Calculated properties

Q: What does DFT-LDA give for AsKS2 (P-3m1)?
A: The lowest zone-center optical phonon frequency (negative if imaginary) is 62.01 cm-1.

Q: What does HSE06 + SOC give for electron carriers in GeO8P2Sr (C2/c)?
A: The S (900 K, doping 1e+18 cm⁻³) is -605 uV/K, the S (900 K, doping 1e+19 cm⁻³) is -408 uV/K, the S (900 K, doping 1e+20 cm⁻³) is -225 uV/K and the S (900 K, doping 1e+21 cm⁻³) is -110 uV/K.

Q: What does r²SCAN+rVV10 give for Br5Na2Pd (Cmcm)?
A: The ε1 at 633 nm is 3.3 and the ε″(633 nm) is 4.9.

Task: estimate the r²SCAN+rVV10 with HSE06 band edges result for a missing Ba atom (v_Ba) in B2BaSe4 (Cccm) (growth conditions giving the lowest defect formation energy).
Answer: E_form at the VBM (q = 0) 2.08 eV, E_form at the VBM (q = -1) 2.66 eV and E_form at the VBM (q = -2) 3.51 eV

Q: What does HSE06 + SOC give for holes in Sn4GeTe5 (I4)?
A: The S (900 K, doping 1e+18 cm⁻³) is 105 uV/K, the S (900 K, doping 1e+19 cm⁻³) is 258 uV/K, the S (900 K, doping 1e+20 cm⁻³) is 224 uV/K and the S (900 K, doping 1e+21 cm⁻³) is 86 uV/K.

Task: estimate the r²SCAN+rVV10 result for chalcopyrite CuInTe2(101) surface (top layer Cu, then Te, from the bulk band edges).
Answer: surface ionization potential (IP) 4.81 eV

Task: estimate the OFR2 result for FeB (Pnma).
Answer: density of states within about 0.4 eV of the Fermi energy 0.733 states/eV per atom, spin polarization near the Fermi level -60.99 % and maximum local spin moment 1.234 μ_B
As measured, it has an ordered moment of 1.1 μB (for Fe, 4 K, magnetisation).

Q: What does r2SCAN meta-GGA give for BaFGaO4Sr2 (I4/mcm)?
A: The shear modulus is 58.4 GPa, the E-modulus is 146 GPa, the Poisson's ratio is 0.25, the ρ_calc is 5.67 g cm⁻³, the bulk modulus of elasticity is 95.8 GPa and the universal anisotropy index A^U is 0.06.

Q: What does r²SCAN with hybrid band edges give for the amorphous Al2Sr2O5/GaN insulator-semiconductor interface (remark: a learned potential made the glass; this method failed a lab check: barrier for electrons)?
A: The CBO (Al2Sr2O5 relative to GaN) is 2.009 eV.

Q: What does r²SCAN+U give for Cs2F12Pu3Rb (R-3m)?
A: The distance to the convex hull is 134 meV atom⁻¹ and the ρ_calc is 5.01 g cm⁻³.

Q: What does r²SCAN+rVV10 give for P-phase Cu2MoS4?
A: The √⟨u_c²⟩ of Cu at 298 K is 0.149 Å, the rms thermal displacement of Cu atoms normal to the c axis at 298 K is 0.108 Å, the √⟨u_c²⟩ of Mo at 298 K is 0.118 Å, the rms thermal displacement of Mo atoms normal to the c axis at 298 K is 0.079 Å, the √⟨u_c²⟩ of S at 298 K is 0.129 Å and the rms thermal displacement of S atoms normal to the c axis at 298 K is 0.108 Å.

Q: What does r²SCAN+rVV10 shifted to the HSE06 gap give for C5H14Cl2N2O3Pt (P-1)?
A: The static refractive index n(0) is 1.73, the electronic contribution to the dielectric constant is 2.98, the refractive index at 589 nm is 1.75, the long-wavelength birefringence is 0.170, the optical birefringence at 589 nm is 0.190 and the reciprocal dispersive power is 35.

Q: What does r²SCAN+U give for Fe2OF3 (Pmn21)?
A: The me* along c is 12 m₀ and the electron effective mass along [100] is 13 m₀.

Q: What does r²SCAN+rVV10 give for NiPdS4 (C2/c) (at a temperature of 300 K)?
A: The v_median of heat carriers along the axis of largest κ is 3.1 km s⁻¹ and the median heat-carrier lifetime in the most thermally conductive direction is 9.1 ps.

Q: What does r2SCAN meta-GGA give for Hg2GeSiP4 (I-4)?
A: The elastic stiffness constant C16 is 0.7 GPa.

Q: What does PBEsol+DMFT give for Co3GaRu2 (Cmmm) (at the lattice parameters of Fe2Co3Ga)?
A: The maximum long-time d-shell magnetic moment in the paramagnetic phase is 0.495 μ_B, the max. d-shell μ_inst is 1.556 μ_B and the effective mass enhancement is 1.721.

Q: What does r2SCAN meta-GGA give for Ti5Pt4Ga (P4/mmm)?
A: The resistivity–mean free path product along the worst axis is 22.1 ×10⁻¹⁶ Ω m².

Task: estimate the MACE-MPA-0 (machine-learned potential) result for Be2CdS5Zn2 (R3m) (+1% biaxial strain parallel to (11-20)).
Answer: lowest zone-center optical phonon frequency (negative if imaginary) 43.07 cm-1

Task: estimate the r2SCAN meta-GGA result for Ca2Ni3Cu4 (Fmmm).
Answer: absorptive part of the interband relative permittivity at 0.5 eV 83, absorptive part of the interband relative permittivity at 0.75 eV 55, absorptive part of the interband relative permittivity at 1 eV 36, absorptive part of the interband relative permittivity at 1.25 eV 29, absorptive part of the interband relative permittivity at 1.5 eV 26 and absorptive part of the interband relative permittivity at 2 eV 16

Task: estimate the r²SCAN+U result for CoF6NiSr (P-31c).
Answer: shear modulus 27.2 GPa, E-modulus 73.1 GPa, Poisson's ratio 0.34, ρ_calc 4.17 g cm⁻³, bulk modulus of elasticity 75.9 GPa and universal anisotropy index A^U 1.2

Task: estimate the r²SCAN+rVV10 and r²SCAN result for In2S2Se (I41md) (remark: signs depend on the cell's orientation).
Answer: e15 -0.16 C/m2, e31 -0.18 C/m2 and e33 0.15 C/m2

Task: estimate the r2SCAN meta-GGA result for Ge3Sc5 (P63/mcm).
Answer: bulk elastic modulus 91 GPa

Q: What does r²SCAN with HSE06 band edges give for a missing Al atom (v_Al) in Al3Ge2O14SbSr3 (P321)?
A: The (3+/2+) CTL above the VBM is 0.58 eV, the (3+/2+) CTL below the CBM is 4.88 eV, the (2+/+) CTL above the VBM is 1.44 eV, the (2+/+) CTL below the CBM is 4.03 eV, the (2-/3-) CTL above the VBM is 3.20 eV and the (2-/3-) CTL below the CBM is 2.26 eV.

Task: estimate the r²SCAN+U+rVV10 result for Cl3CrRb (P-1).
Answer: magnetic moment 0.00 μB per atom